Simulation summary

r2SCAN predicts that ZrO2 in Pca21 (-1% biaxial strain in the (010) plane) has a lattice constant a of 5.234 Å, a lattice constant b of 5.108 Å, a lattice constant c of 5.046 Å, a density of 6.066 g/cm³, a mean distance to the nearest neighbour of 2.069 Å and a shortest distance from O to its first shell of neighbours of 2.041 Å. When ZrO2 (Pca21) is measured, a = 5.26, b = 5.068, c = 5.077 Å (diffraction, on the paper's own axes). When unstrained ZrO2 (phase not stated) is measured, the density is 6.1 g/cm³ (structural zirconia ceramic).